Calculated properties

Crystal	Symmetry	Theory	Volume [Å³ per atom]	experiment
1T-TiSe2	P-3m1, trigonal	revTPSS	21.9	volume = 21.80 Å³/atom (diffraction)
cubic antifluorite K2IrCl6	-	r2SCAN+rVV10	24.6	-